Calculated properties

CoCu2Al (space group Pmmm) / PBEsol / atomic volume: 11.4 Å^3/atom
ZnS (space group R3m, No. 160) / r²SCAN / atomic volume: 19.6 Å^3/atom; vs observed: volume 19.78 Å³/atom (48-layer polytype, diffraction)
Rb3IBrF (space group C2/m, No. 12) / r2SCAN+rVV10 / atomic volume: 37.8 Å^3/atom
La2PtPdP2 (space group P-6m2, No. 187) / BLYP / atomic volume: 22.8 Å^3/atom